{"compound": "Ta2V2C3", "space_group": "C2/m", "method": "r2SCAN", "phonon entropy Sph(50 K) [J/(mol K)]": 6.3, "phonon entropy Sph(100 K) [J/(mol K)]": 30.1, "phonon entropy Sph(200 K) [J/(mol K)]": 81.2, "phonon entropy Sph(298 K) [J/(mol K)]": 125.3, "phonon entropy Sph(600 K) [J/(mol K)]": 226.1, "phonon entropy Sph(1000 K) [J/(mol K)]": 310.1}
{"compound": "MgPtTeO6", "space_group": "P4_2nm", "method": "r2SCAN", "constant-volume heat capacity (Cv, 50 K) [J/(mol K)]": 15.3, "constant-volume heat capacity (Cv, 100 K) [J/(mol K)]": 54.0, "constant-volume heat capacity (Cv, 200 K) [J/(mol K)]": 118.8, "constant-volume heat capacity (Cv, 298 K) [J/(mol K)]": 158.4, "constant-volume heat capacity (Cv, 600 K) [J/(mol K)]": 203.4, "constant-volume heat capacity (Cv, 1000 K) [J/(mol K)]": 216.0}
{"compound": "MnPd8Al2", "space_group": "C2/m", "method": "r2SCAN", "E_hull [meV/atom]": 24, "cohesive energy Ec [eV atom⁻¹]": 4.50, "density of states at the Fermi level [per eV per atom]": 0.38, "bare electronic specific heat coefficient γ [mJ/(mol K²)]": 9.8, "calculated density [g/cm^3]": 9.88}
{"compound": "Sr6AgN", "space_group": "C2/m", "method": "r²SCAN+rVV10", "E_hull [meV/atom]": 65, "cohesive energy Ec [eV atom⁻¹]": 2.73, "density of states at the Fermi level [per eV per atom]": 0.60, "bare electronic specific heat coefficient γ [mJ/(mol K²)]": 11.36, "calculated density [g/cm^3]": 3.42}
{"compound": "KAgPaSe4", "space_group": "P2_1/m", "method": "r²SCAN+rVV10", "E_hull [meV/atom]": 38, "cohesive energy Ec [eV atom⁻¹]": 4.23, "density of states at the Fermi level [per eV per atom]": 0.12, "bare electronic specific heat coefficient γ [mJ/(mol K²)]": 2.03, "calculated density [g/cm^3]": 6.30, "SOC-corrected formation energy [eV atom⁻¹]": -1.130}
{"compound": "manganese dioxide (MnO2)", "space_group": "Fd-3m", "experiment": "MnO2 (Braunstein): standard entropy 53 J/(mol K) (298 K)", "method": "r²SCAN+U", "phonon entropy Sph(50 K) [J/(mol K)]": 1.2, "phonon entropy Sph(100 K) [J/(mol K)]": 6.3, "phonon entropy Sph(200 K) [J/(mol K)]": 21.6, "phonon entropy Sph(298 K) [J/(mol K)]": 39.0, "phonon entropy Sph(600 K) [J/(mol K)]": 81.3, "phonon entropy Sph(1000 K) [J/(mol K)]": 117.0}
{"compound": "MoPd7", "space_group": "I4/mmm", "method": "r2SCAN", "E_hull [meV/atom]": 35, "cohesive energy Ec [eV atom⁻¹]": 4.35, "density of states at the Fermi level [per eV per atom]": 0.78, "bare electronic specific heat coefficient γ [mJ/(mol K²)]": 14.72, "calculated density [g/cm^3]": 11.71}
{"compound": "FeRuRhSi", "space_group": "F-43m", "method": "r2SCAN", "E_hull [meV/atom]": 15, "cohesive energy Ec [eV atom⁻¹]": 5.79, "density of states at the Fermi level [per eV per atom]": 0.53, "bare electronic specific heat coefficient γ [mJ/(mol K²)]": 4.96, "calculated density [g/cm^3]": 9.34}
{"compound": "Ga3AlP2As2", "space_group": "Cmm2", "method": "PET-OMAD-S (machine-learned potential)", "lowest optical-branch frequency at the BZ center (negative for an imaginary mode) [1/cm]": 73.59, "directionally averaged linear coefficient of thermal expansion (CTE) at 300 K [10⁻⁶/K]": 4.155, "mean Gruneisen parameter ⟨γ⟩ (300 K)": 0.520, "heat capacity at 300 K under constant pressure [J/(mol K)]": 179.36, "entropy at 298.15 K [J/(mol K)]": 234.56}
{"compound": "amorphous Hf0.64Sc0.28Zr0.08OxNy (N/(N+O) = 0.22)", "method": "r²SCAN+rVV10", "remark": "a learned potential made the glass", "vibrational entropy at 300 K [k_B per atom]": 2.39, "E_ZPE [meV/atom]": 67.6}
{"compound": "Ti2Fe3Sn2", "space_group": "R3m", "method": "r2SCAN", "E_hull [meV/atom]": 85, "cohesive energy Ec [eV atom⁻¹]": 4.39, "density of states at the Fermi level [per eV per atom]": 0.70, "bare electronic specific heat coefficient γ [mJ/(mol K²)]": 11.55, "calculated density [g/cm^3]": 7.26, "SOC-corrected formation energy [eV atom⁻¹]": -0.125}
{"compound": "Ba2AuGaTe5", "space_group": "Cmc21", "method": "r²SCAN+rVV10", "E_hull [meV/atom]": 105, "cohesive energy Ec [eV atom⁻¹]": 3.63, "density of states at the Fermi level [per eV per atom]": 0.14, "bare electronic specific heat coefficient γ [mJ/(mol K²)]": 2.97, "calculated density [g/cm^3]": 6.44, "SOC-corrected formation energy [eV atom⁻¹]": -0.975}
{"compound": "KCd(CO3)2", "space_group": "C2/c", "method": "r2SCAN", "E_hull [meV/atom]": 78, "cohesive energy Ec [eV atom⁻¹]": 4.89, "density of states at the Fermi level [per eV per atom]": 0.28, "bare electronic specific heat coefficient γ [mJ/(mol K²)]": 6.6, "calculated density [g/cm^3]": 3.26}
{"compound": "Al3AsSe3", "space_group": "Cm", "method": "r²SCAN+rVV10", "phonon entropy Sph(50 K) [J/(mol K)]": 25.2, "phonon entropy Sph(100 K) [J/(mol K)]": 72.1, "phonon entropy Sph(200 K) [J/(mol K)]": 151.2, "phonon entropy Sph(298 K) [J/(mol K)]": 210.7, "phonon entropy Sph(600 K) [J/(mol K)]": 324.8, "phonon entropy Sph(1000 K) [J/(mol K)]": 412.3}
{"compound": "Pd2PtSe6", "space_group": "R-3", "method": "PBEsol+DMFT", "coefficient of the T-linear term in the electronic heat capacity [mJ/(mol K²)]": 9.207}
{"compound": "LiCo2Si", "space_group": "Fm-3m", "system": "constrained to the LiRh2Si lattice", "method": "PBEsol+DMFT", "coefficient of the T-linear term in the electronic heat capacity [mJ/(mol K²)]": 7.100}
{"compound": "Li2B3O4F3", "space_group": "P2_12_12_1", "method": "r2SCAN", "phonon entropy Sph(50 K) [J/(mol K)]": 16, "phonon entropy Sph(100 K) [J/(mol K)]": 47, "phonon entropy Sph(200 K) [J/(mol K)]": 110, "phonon entropy Sph(298 K) [J/(mol K)]": 172, "phonon entropy Sph(600 K) [J/(mol K)]": 320, "phonon entropy Sph(1000 K) [J/(mol K)]": 455}
{"compound": "strontium manganate(VI) (SrMnO4)", "space_group": "P2_1/c", "method": "r²SCAN+U", "constant-volume heat capacity (Cv, 50 K) [J/(mol K)]": 28.8, "constant-volume heat capacity (Cv, 100 K) [J/(mol K)]": 61.8, "constant-volume heat capacity (Cv, 200 K) [J/(mol K)]": 96.0, "constant-volume heat capacity (Cv, 298 K) [J/(mol K)]": 113.4, "constant-volume heat capacity (Cv, 600 K) [J/(mol K)]": 136.8, "constant-volume heat capacity (Cv, 1000 K) [J/(mol K)]": 144.6}
{"compound": "Ru2PtNi", "space_group": "Pmmm", "method": "PBEsol", "lowest optical-branch frequency at the BZ center (negative for an imaginary mode) [1/cm]": 133.7, "directionally averaged linear coefficient of thermal expansion (CTE) at 300 K [10⁻⁶/K]": 8.119, "mean Gruneisen parameter ⟨γ⟩ (300 K)": 2.342, "heat capacity at 300 K under constant pressure [J/(mol K)]": 99.84, "entropy at 298.15 K [J/(mol K)]": 130.84}
{"compound": "amorphous ZnO-SnO2-GeO2 (16 mol% SnO2 and 9 mol% GeO2, balance ZnO)", "method": "r²SCAN+rVV10", "remark": "a learned potential made the glass", "vibrational entropy at 300 K [k_B per atom]": 2.68, "E_ZPE [meV/atom]": 62.2}
{"compound": "Y5AgSe4", "space_group": "C2/m", "method": "r2SCAN", "E_hull [meV/atom]": 15, "cohesive energy Ec [eV atom⁻¹]": 5.03, "density of states at the Fermi level [per eV per atom]": 0.45, "bare electronic specific heat coefficient γ [mJ/(mol K²)]": 10.5, "calculated density [g/cm^3]": 5.88}
{"compound": "In3Ga", "space_group": "P4/mmm", "method": "r2SCAN", "cohesive energy Ec [eV atom⁻¹]": 2.45, "density of states at the Fermi level [per eV per atom]": 0.44, "bare electronic specific heat coefficient γ [mJ/(mol K²)]": 4.20, "calculated density [g/cm^3]": 7.09}
{"compound": "Ti2TaSb", "space_group": "P4/mmm", "method": "PET-OMAD-S (machine-learned potential)", "lowest optical-branch frequency at the BZ center (negative for an imaginary mode) [1/cm]": 122.8, "directionally averaged linear coefficient of thermal expansion (CTE) at 300 K [10⁻⁶/K]": 9.914, "α⊥c(300 K) [10⁻⁶/K]": 7.729, "linear thermal expansivity along c at 300 K [10⁻⁶/K]": 14.28, "mean Gruneisen parameter ⟨γ⟩ (300 K)": 1.732, "heat capacity at 300 K under constant pressure [J/(mol K)]": 95.60}
{"compound": "ZrOsSi", "space_group": "Pnma", "method": "r2SCAN", "E_hull [meV/atom]": 5, "cohesive energy Ec [eV atom⁻¹]": 7.07, "density of states at the Fermi level [per eV per atom]": 0.13, "bare electronic specific heat coefficient γ [mJ/(mol K²)]": 0.96, "calculated density [g/cm^3]": 10.58, "SOC-corrected formation energy [eV atom⁻¹]": -0.902}
{"compound": "Hf2V4Ga3N3", "space_group": "C2/c", "method": "r2SCAN", "E_hull [meV/atom]": 0.0, "cohesive energy Ec [eV atom⁻¹]": 5.57, "density of states at the Fermi level [per eV per atom]": 0.41, "bare electronic specific heat coefficient γ [mJ/(mol K²)]": 11.6, "calculated density [g/cm^3]": 8.81, "SOC-corrected formation energy [eV atom⁻¹]": -1.041}
{"compound": "HfNi12Al3", "space_group": "P4/mmm", "method": "r2SCAN", "E_hull [meV/atom]": 7, "cohesive energy Ec [eV atom⁻¹]": 5.00, "density of states at the Fermi level [per eV per atom]": 0.55, "bare electronic specific heat coefficient γ [mJ/(mol K²)]": 21.0, "calculated density [g/cm^3]": 8.80, "SOC-corrected formation energy [eV atom⁻¹]": -0.437}
{"compound": "LaAl", "space_group": "Cmcm", "experiment": "Sommerfeld coefficient 2 mJ/(mol K²) (from the low-temperature heat capacity, on a single crystal), density 5.145 g/cm³ (X-ray density)", "method": "r2SCAN", "E_hull [meV/atom]": 0.0, "cohesive energy Ec [eV atom⁻¹]": 4.23, "density of states at the Fermi level [per eV per atom]": 0.35, "bare electronic specific heat coefficient γ [mJ/(mol K²)]": 1.64, "calculated density [g/cm^3]": 5.18}
{"compound": "Fe2Al3", "space_group": "P-3m1", "system": "constrained to the Fe2Ga3 lattice", "method": "PBEsol+DMFT", "coefficient of the T-linear term in the electronic heat capacity [mJ/(mol K²)]": 48.965}
{"compound": "ScZr4Ru", "space_group": "C2/m", "method": "r2SCAN", "E_hull [meV/atom]": 55, "cohesive energy Ec [eV atom⁻¹]": 5.72, "density of states at the Fermi level [per eV per atom]": 0.78, "bare electronic specific heat coefficient γ [mJ/(mol K²)]": 11.04, "calculated density [g/cm^3]": 6.68}
{"compound": "Cr2RhB2", "space_group": "Immm", "method": "r2SCAN", "E_hull [meV/atom]": 111, "cohesive energy Ec [eV atom⁻¹]": 5.22, "density of states at the Fermi level [per eV per atom]": 0.46, "bare electronic specific heat coefficient γ [mJ/(mol K²)]": 5.35, "calculated density [g/cm^3]": 7.29}
{"compound": "La5Sc", "space_group": "P-62m", "method": "r2SCAN", "E_hull [meV/atom]": 48, "cohesive energy Ec [eV atom⁻¹]": 3.90, "density of states at the Fermi level [per eV per atom]": 1.83, "bare electronic specific heat coefficient γ [mJ/(mol K²)]": 25.80, "calculated density [g/cm^3]": 5.74}
{"compound": "HfCoZn", "space_group": "Cmcm", "method": "PBEsol+DMFT", "coefficient of the T-linear term in the electronic heat capacity [mJ/(mol K²)]": 4.227}